First-principles data

Formula	Symmetry	Functional	Result	experiment
1T-SiTe2	P-3m1	r2SCAN+rVV10	shear modulus 12 GPa; Young's modulus 32 GPa	-
Ca2Rh2Sn3	C2/m	DFT (r2SCAN)	shear modulus 39.1 GPa; Young's modulus 101 GPa; Poisson ratio 0.29; density 6.79 g/cm³; hydrostatic bulk modulus 75.6 GPa; universal anisotropy index 0.80	-
AlB2-type MgB2	P6/mmm	DFT-PBEsol	shear modulus 123 GPa; Young's modulus 290 GPa	shear modulus 115.3 GPa (ceramic, resonant ultrasound spectroscopy), Young's modulus 273.5 GPa (ceramic, resonant ultrasound spectroscopy)
MnAl3 intermetallic	P6_3/mmc	r2SCAN+rVV10	shear modulus 66 GPa; Young's modulus 162 GPa	-
Y3Co3Ga8	Immm	DFT (r2SCAN)	shear modulus 65 GPa; Young's modulus 161 GPa	-
yttrium iron aluminum sulfide (Y3FeAlS7)	P6_3	DFT (r2SCAN)	shear modulus 34.2 GPa; Young's modulus 87.6 GPa; Poisson ratio 0.28; density 3.87 g/cm³; hydrostatic bulk modulus 66.1 GPa; universal anisotropy index 0.02	-
C2 Hf3 S2 Sc1	P3m1	DFT (r2SCAN)	shear modulus 127 GPa; Young's modulus 304 GPa; Poisson ratio 0.20; density 9.27 g/cm³; hydrostatic bulk modulus 169 GPa; universal anisotropy index 0.01	-
C20H20S2	P-1	r2SCAN+rVV10	shear modulus 4.0 GPa; Young's modulus 10.7 GPa; Poisson ratio 0.35; density 1.37 g/cm³; hydrostatic bulk modulus 10.3 GPa; universal anisotropy index 14	-
cesium gadolinium cobalt oxide (CsGdCoO3)	Cmcm	r2SCAN+U	shear modulus 25 GPa; Young's modulus 65 GPa	-
FePd15Cu4 intermetallic	P4/mmm	DFT (r2SCAN)	shear modulus 56 GPa; Young's modulus 151 GPa	-
C20H26O16Zn2	P-1	r2SCAN+rVV10	shear modulus 10.7 GPa; Young's modulus 28.7 GPa; Poisson ratio 0.34; density 1.92 g/cm³; hydrostatic bulk modulus 21.7 GPa; universal anisotropy index 9.7	-
PbMnO(BO3)	Pnma	DFT (r2SCAN)	shear modulus 32 GPa; Young's modulus 82 GPa	-
Ba2ZnUO6	Fm-3m	DFT (r2SCAN)	shear modulus 50.5 GPa; Young's modulus 133 GPa; Poisson ratio 0.32; density 7.56 g/cm³; hydrostatic bulk modulus 122 GPa; universal anisotropy index 0.33	-
Pd5CuAl6 intermetallic	Cmmm	DFT (r2SCAN)	shear modulus 59.9 GPa; Young's modulus 160 GPa; Poisson ratio 0.34; density 7.48 g/cm³; hydrostatic bulk modulus 165 GPa; universal anisotropy index 1.8	-
Ba2 N2 O12 Si6 Sr1	P-3	DFT (r2SCAN)	shear modulus 49.8 GPa; Young's modulus 124 GPa; Poisson ratio 0.25; density 4.01 g/cm³; hydrostatic bulk modulus 78.7 GPa; universal anisotropy index 0.65	-
CuScOS	R-3m	DFT (r2SCAN)	shear modulus 58.4 GPa; Young's modulus 153 GPa; Poisson ratio 0.31; density 4.78 g/cm³; hydrostatic bulk modulus 133 GPa; universal anisotropy index 0.24	-